Computed values

crystal, symmetry, system, lab value, functional, remark, result
K2SO3, "P-3m1, trigonal", -, -, r2SCAN+rVV10, -, net magnetic moment μ 0.0 μB/atom
Rb2Cr3Te4, "Ibam, orthorhombic", -, -, r2SCAN+rVV10, -, formation energy from the elements -0.6 eV/atom
KYO2, "R-3m, rhombohedral", -, -, PBEsol, -, incompressibility 88 GPa
H-phase Ti2CS, -, "double counting: fixed, kelvin: 600", -, PBEsol+DMFT at 600 K with a fixed double counting, -, "spectral weight on magnetic ions normalised to the total at the poorer edge of the DMFT energy gap, assigned 0 if there is no gap or a broad band sets it 0.0 %"
RbVO3, "Pbcm, orthorhombic", -, -, r2SCAN+rVV10, -, crystallographic density D_x 3.68 g/cm^3; decomposition energy (negative if stable) -20 meV atom⁻¹; E_coh per atom 5.44 eV/atom
IrSe2Br, Pca21, -, -, r2SCAN+D4, -, crystallographic density D_x 8.14 g/cm^3
L12 Ni3Au, -, -, -, EAM (force field), -, lowest optical phonon frequency at Γ (imaginary shown as negative) 132.6 1/cm
Bi2S3, P-3m1, -, "Bi2S3 (phase not stated): band gap 1.3 eV (direct, approximate)", r2SCAN+rVV10, -, theoretical energy gap 1.0 eV
PbLaAlS4, P21, -, -, r2SCAN, -, formation energy from the elements -1.5 eV/atom
MgSnN2, "R-3m, rhombohedral", -, "MgSnN2 (alloy, Fm-3m): band gap 2.3 eV", HSE06@PBE, -, theoretical E_g (direct) 3.265 eV
ScUS3, "Cmcm, orthorhombic", -, -, PBE, -, maximum local magnetic moment 2.24 Bohr magnetons; magnetic polarization J 0.00 T; spin polarization ratio at the Fermi energy (absolute value) 0.0 %; energetic preference for ferromagnetism over the lowest-lying alternative ordering -29 meV per magnetic atom
K2CrCl4, "P4/mmm, tetragonal", -, -, r2SCAN+U+rVV10, -, crystallographic density D_x 2.24 g/cm^3; decomposition energy (negative if stable) 21 meV atom⁻¹
BiCdAsBr2, P3m1, -, -, r2SCAN+D4, -, V/N 31 Å³/atom
LiNO3, R-3c, +2.4% biaxial strain in the (0001) plane, -, PBEsol, -, strain energy 3.056 meV atom⁻¹; ⟨σ_∥⟩ (tension positive) 2.674 GPa
ScGaOBr2, "Cmcm, orthorhombic", -, -, r2SCAN+rVV10, -, formation energy from the elements -1.9 eV/atom
Na3Mn2O5, "P-1, triclinic", "gap: HSE06, wavelength: 589, thickness: 500", -, "r2SCAN+U with independent particles and HSE06's gap, at 589 nm", -, refractive index at 589 nm (for photon energies below the direct gap) 2.30; Δn at 589 nm (for hν < direct E_g) 0.196
Rb2ClF, "P4/mmm, tetragonal", -, -, PET-OMAD-S (machine-learned potential), doubtful: the cell and its end members may not have kept one structure, mixing energy relative to RbCl and RbF in the Fm-3m structure 94.05 meV atom⁻¹
ScMnH4, "P4/mmm, tetragonal", spin-unpolarized, -, r2SCAN, -, V/N 7 Å³/atom
TlCrSn2S6, "P-31m, trigonal", -, -, r2SCAN+rVV10, -, theoretical energy gap 1.2 eV
SbAuPdSn, "P3m1, trigonal", -, -, PBEsol, -, lowest optical phonon frequency at Γ (imaginary shown as negative) 66.23 1/cm; phonon resistivity ρ_ph perpendicular to c at T = 300 K 12.82 uOhm cm; phonon resistivity ρ_ph parallel to c at T = 300 K 20.52 uOhm cm; electron-phonon mass enhancement parameter λ 0.502; mean free path of electrons at 300 K 8.375 nm
MnF3, C2/c, -, "ordered moment 4 μB (monoclinic, for Mn, neutron diffraction)", HSE06, -, maximum local magnetic moment 3.27 Bohr magnetons; magnetic polarization J 0.85 T; energetic preference for ferromagnetism over the lowest-lying alternative ordering 248 meV per magnetic atom
Mn2B, "I4/mcm, tetragonal", "(101) surface plane, film 8.0 angstroms in thickness", -, r2SCAN, doubtful: it includes the strain energy of another functional's geometry, surface formation energy 3.8 J m⁻²
Pd2CuAu, P3m1, -, -, r2SCAN, -, lowest optical phonon frequency at Γ (imaginary shown as negative) 53.20 1/cm
CaAgP, P-62m, -, volume 19.93 Å³/atom (diffraction), r2SCAN, -, V/N 20 Å³/atom